## Zr2Zn3Ga (Fmmm)
r2SCAN meta-GGA results
cell volume per atom: 17 Å³ per atom

## VNiCa₃O₆ (R3̄c)
MACE-MPA-0 (machine-learned potential) results
cell volume per atom: 12 Å³ per atom

## Ti3Cu3Sb4 (R3m)
r2SCAN+rVV10 results
cell volume per atom: 20 Å³ per atom

## AlZnCu₄TiSc (P4/mmm)
rMS-RPBEl results
cell volume per atom: 14 Å³ per atom

## DySeF (Pnma)
HSE06+D3 results
cell volume per atom: 21 Å³ per atom

## rock-salt TaC (Fm-3m)
r2SCAN-L results
cell volume per atom: 11 Å³ per atom
experiment: volume = 11.04 Å³/atom (diffraction)

## Nb3InO9 (P6mm)
r2SCAN meta-GGA results
cell volume per atom: 14 Å³ per atom

## ZnGe₀.₃₇₅Si₀.₆₂₅P₂ (I4̄2d), random mixed crystal
r2SCAN meta-GGA results
cell volume per atom: 19 Å³ per atom

## Na2RhSbSe4 (P2/m), 1 + 1 superlattice
r2SCAN meta-GGA results
cell volume per atom: 23 Å³ per atom

## Bi₃Cu (Pmna)
r2SCAN+rVV10 results
cell volume per atom: 30 Å³ per atom

## TaWN2 (Pmc21)
DFT (PBEsol) results
cell volume per atom: 12 Å³ per atom

## Ba2V0.75Fe0.25O4 (P21/c), random alloy
r2SCAN+U results
cell volume per atom: 17 Å³ per atom

## ZnAlSbSe (R3m)
PET-MAD-S 1.6 (machine-learned potential) results
cell volume per atom: 26 Å³ per atom

## Mo₃ZrN₄ (Pm3̄m)
r2SCAN meta-GGA results
cell volume per atom: 11 Å³ per atom

## Ga₈Ni₉Dy₂ (R3̄m)
r2SCAN meta-GGA results
cell volume per atom: 14 Å³ per atom

## TiCa₂O₄ (I4/mmm)
r2SCAN+rVV10 results
cell volume per atom: 12 Å³ per atom

## NiSnF6 (R-3)
r2SCAN+rVV10 results
cell volume per atom: 12 Å³ per atom
experiment: volume = 13.18 Å³/atom (diffraction)

## PdSnSe2 (Pmn21)
r2SCAN+rVV10 results
cell volume per atom: 22 Å³ per atom

## Fe3Co4 (R3)
DFT (PBEsol) results
cell volume per atom: 11 Å³ per atom

## AlBP2 (I-42d)
r2SCAN+rVV10 results
cell volume per atom: 16 Å³ per atom

## MoY₂LiO₆ (P2₁/c)
r2SCAN+U results
cell volume per atom: 12 Å³ per atom

## Au₄PtSc₅ (P4/mmm)
r2SCAN meta-GGA results
cell volume per atom: 19 Å³ per atom

## Rh3Al4 (R-3m)
MACE-MPA-0 (machine-learned potential) results
cell volume per atom: 15 Å³ per atom

## InAu₂ (Pnma)
DFT (PBEsol) results
cell volume per atom: 19 Å³ per atom

## PbSe2 (I4/mcm), at 1 GPa
LAK results
cell volume per atom: 28 Å³ per atom

## In₂Mg₃Li₃ (R3m)
r2SCAN meta-GGA results
cell volume per atom: 20 Å³ per atom

## TiHfMg₂N₄ (P2/m), uniaxially strained by +1% along [001]
PET-OMAD-S (machine-learned potential) results
cell volume per atom: 10 Å³ per atom

## Sc3Zn3Ga2 (Cmcm)
r2SCAN meta-GGA results
cell volume per atom: 18 Å³ per atom

## Y2Rh5Sb3 (Cmc21)
r2SCAN meta-GGA results
cell volume per atom: 19 Å³ per atom

## ZnIrMgSi (P6̄m2)
r2SCAN meta-GGA results
cell volume per atom: 16 Å³ per atom

## Zn₈Si₈Sb₃As₁₂P (C2)
r2SCANh results
cell volume per atom: 22 Å³ per atom

## Be₇Co₄Ti₃Si (Fm3̄m)
r2SCAN meta-GGA results
cell volume per atom: 10 Å³ per atom